Simulation summary

Task: estimate the r2SCAN result for Co2FeSi (space group Fm-3m).
Answer: PDOS(EF) of cobalt 3d orbitals per eV per atom of Co 0.099, PDOS(EF) of iron 3d orbitals per eV per atom of Fe 0.14 and PDOS(EF) of silicon 3p orbitals per eV per atom of Si 0.19

Q: What does PBEsol give for Ti3Ta2NbW3Al3 (space group Imm2)?
A: The Hill shear modulus is 60.32 GPa, the modulus of elasticity (Hill average) is 163.5 GPa, the E_mix (ref. TiNbWAl and TiTaWAl, both F-43m) is -0.157 meV atom⁻¹, the νH is 0.355, the polycrystalline longitudinal sound velocity is 5.036 km s⁻¹ and the speed of sound (shear waves, polycrystal) is 2.386 km s⁻¹.

Task: estimate the HSE06 result for a neutral molybdenum-site vacancy (next to 1 C and 2 N) in Mo₃Ti₅C₂N₂ (space group C2, #5) (36-atom simulation cell).
Answer: N(E) within ~0.4 eV of EF 0.415 states/eV per atom

Task: estimate the derived from AMSET without the carriers' screening of phonons (r2SCAN's bands fitted to HSE06's, with spin-orbit coupling), and from the phonons' Boltzmann equation (r2SCAN+rVV10) result for Nb₃Bi₂Te₅ (space group I-43m, #217) (temperature: 300).
Answer: figure of merit zT at 600 K and optimal hole doping, with κl scaled from its 300 K value 0.95

Task: estimate the HSE06 with spin–orbit coupling result for holes in Cu2ZnSnTe2Se2 (space group C2).
Answer: absolute Seebeck coefficient S(T = 600 K) at doping level N = 1e+18 cm⁻³ 491 μV K⁻¹, absolute Seebeck coefficient S(T = 600 K) at doping level N = 1e+19 cm⁻³ 352 μV K⁻¹, absolute Seebeck coefficient S(T = 600 K) at doping level N = 1e+20 cm⁻³ 180 μV K⁻¹ and absolute Seebeck coefficient S(T = 600 K) at doping level N = 1e+21 cm⁻³ 75 μV K⁻¹

Q: What does r2SCAN give for GaPtRuTi (space group I-4m2, #119)?
A: The number of 3d electrons per titanium atom in filled states is 2.8, the occupied Ti 3d band center relative to the Fermi level is -2.77 eV, the number of 4d electrons per ruthenium atom in filled states is 7.5, the occupied Ru 4d band center relative to the Fermi level is -2.41 eV, the number of 5d electrons per platinum atom in filled states is 8.9 and the occupied Pt 5d band center relative to the Fermi level is -4.41 eV.

Task: estimate the r2SCAN result for TaRu3 (space group Pm-3m).
Answer: real part of the relative permittivity at 633 nm -6.2 and dielectric loss factor ε″ at 633 nm wavelength 22

Q: What does r2SCAN give for Ni₇Th₂ (space group R-3m, #166)?
A: The shear modulus μ is 58.2 GPa, the E-modulus is 156 GPa, the Poisson coefficient is 0.34, the theoretical density is 11.2 g/cm^3, the modulus of hydrostatic compression is 158 GPa and the universal anisotropy index A^U is 0.14.

Q: What does r2SCAN+rVV10 give for Ta₂FeS₆ (space group C2/m, #12)?
A: The interlayer sliding barrier is 2.91 meV Å⁻² and the barrier height for layer gliding (at the higher-barrier gap where there are two) is 2.91 meV Å⁻².

Q: What does r2SCAN give for a (101) slab of PtFeHf₄ (space group P4/mcc, #124) (d_slab = 8.3 Å)?
A: The N(E) within ~0.2 eV of EF is 0.978 states/eV per atom.

Task: estimate the PBEsol result for MgNiGa (space group P4/nmm).
Answer: atomic volume 15.7 Å³ per atom

Task: estimate the r2SCAN result for a disordered solid solution of ZrₓNb₁₋ₓO₂ (x = 0.938) (space group P2₁/c, #14).
Answer: ΔE_mix 5.5 meV atom⁻¹, interaction parameter Ω 0.282 eV per shared site, net magnetic spin moment μ_spin 0.02 Bohr magnetons per atom, theoretical density 5.80 g/cm^3 and deviation from Vegard's law, (V − V_Vegard)/V_Vegard 0.2 %

Task: estimate the r2SCAN+rVV10 with HSE06 band edges result for chromium incorporated on the titanium sublattice in TiBa₄Sb₄ (space group P4₂/nmc, #137) (remark: further charges may be stable).
Answer: 0–0 transition energy for hole capture starting from charge state -1 0.61 eV, relaxation energy E_rel (hole capture, initial charge -1) 0.20 eV, average phonon energy for hole capture in charge state -1 15 meV, lower-bound estimate of the Huang–Rhys parameter S for hole trapping in charge state -1 13.6, ΔEb (classical, nonradiative hole capture, q = -1) 0.21 eV and luminescence band maximum for radiative capture of a hole by the defect with charge -1 0.41 eV

Task: estimate the r2SCAN result for Rh₂La₅O₁₂ (space group C2/m, #12).
Answer: ΔEf -2.79 eV/atom

Task: estimate the r2SCAN result for AuSnSe2 (space group R-3m).
Answer: Vzz at the Sn nucleus 0.40 ×10²¹ V/m², EFG asymmetry parameter η at the Sn site 0.00, Vzz at the Se nucleus -1.70 ×10²¹ V/m² and EFG asymmetry parameter η at the Se site 0.00

Q: What does r2SCAN+rVV10 give for BaYAuTe3 (space group P21/m)?
A: The atomic volume is 32.7 Å³ per atom.

Q: What does HSE06 give for Bi₂RbCsS₄ (space group C2, #5)?
A: The theoretical band gap is 2.63 eV.

Task: estimate the Meep, on r2SCAN result for Sc6ZnTe2 (space group P-62m) (gap: HSE06, wavelength: 248, period: 100, width: 30, height: 225).
Answer: 248 nm extinction ratio as a wire-grid polarizer 50.8 dB and wire grid polarizer transmission (248 nm) 30 %

Task: estimate the LDA result for ZrTi2Se6 (space group P-3m1).
Answer: lowest optical phonon frequency at Γ (imaginary shown as negative) 27.16 cm-1

Task: estimate the PET-OMAD-S (machine-learned potential) result for orthorhombic SnS (space group Pnma, #62) (remark: doubtful: it relaxed to a cell whose proportions differ from the given one's by over 8%).
Answer: atomic volume 23.2 Å³ per atom
In experiments on SnS (Pnma), the volume is 24.31 Å³/atom (diffraction).

Task: estimate the r2SCAN+SOC result for GaZnZr₄ (space group I422, #97).
Answer: atomic volume 20.1 Å³ per atom

Q: What does r2SCAN give for VAs (space group Cmcm)?
A: The PDOS(EF) of vanadium 3d orbitals per eV per atom of V is 0.96, the PDOS(EF) of arsenic 4s orbitals per eV per atom of As is 0.011 and the PDOS(EF) of arsenic 4p orbitals per eV per atom of As is 0.077.

Q: What does r2SCAN give for CaMg5Ag2 (space group Immm)?
A: The Vzz at the Ca nucleus is 2.27 ×10²¹ V/m², the EFG asymmetry parameter η at the Ca site is 0.01, the magnitude of e²qQ/h at the Ca site is 2.24 MHz, the highest-frequency Ca NQR line is 0.481 MHz, the Vzz at the Ag nucleus is -2.89 ×10²¹ V/m² and the EFG asymmetry parameter η at the Ag site is 0.16.

Task: estimate the r2SCAN+U result for a (11-20) slab of NiSr₄O₆ (space group R-3c, #167) (outermost layer 2 Sr, subsurface 2 O, from the bulk band edges).
Answer: valence band maximum below the vacuum level 3.81 eV

Task: estimate the r2SCAN+rVV10 result for PuI₄O₁₂ (space group P4₂/n, #86).
Answer: Pu atomic magnetic moment μ(Pu) 3.64 μB

Q: What does r2SCAN+rVV10 with HSE06 band edges give for the AlGaAs₂(100) [P-4m2] [zincblende (110)]/ZrMo₂O₈(001) [C2/c] heterojunction?
A: The hole barrier from the film into the substrate is 3.84 eV and the electron barrier from the substrate into the film is 1.26 eV.

Q: What does HSE06 give for the O(1s) photoemission peak of alpha-PbO?
A: The binding energy relative to the valence band maximum is 527.32 eV.

Task: estimate the HSE06 result for arsenic incorporated on the yttrium site in glassy Y–O (40 at.% Y and 60 at.% O) (remark: this method missed its lab check; a learned potential made the glass; only 2 of 5 sites gave a value).
Answer: 1σ site-to-site variation in the vertical trap level above EV, charge state change +2 to +1 0.15 eV

Task: estimate the r2SCAN result for Ga₄Cu₂PdSr (space group R-3m, #166).
Answer: real part of the relative permittivity at 633 nm -3.7 and dielectric loss factor ε″ at 633 nm wavelength 13

Task: estimate the r2SCAN result for Dy₃SmNa₄S₈ (space group R-3m, #166).
Answer: in-plane (ab) hole effective mass 0.90 m_e and hole mass parallel to the c-axis 2.0 m_e

Q: What does r2SCAN+rVV10 give for P-62m Pt2Ge(10-10) on Pm-3m Sr3SnO(110)?
A: The W_sep is 2.09 J/m^2, the smallest cross-interface atomic separation is 2.68 Å and the contact potential across the interface is 3.14 eV.

Task: estimate the HSE06 result for InS (space group Pnnm).
Answer: theoretical direct band gap 2.55 eV and theoretical band gap in the presence of spin-orbit coupling 2.21 eV
Experiment gives InS (Pnnm) a smallest direct gap of 2.45 eV (single crystal, 290 K, electroreflectance) and a band gap of 1.9 eV (single crystal, 300 K, optical measurements).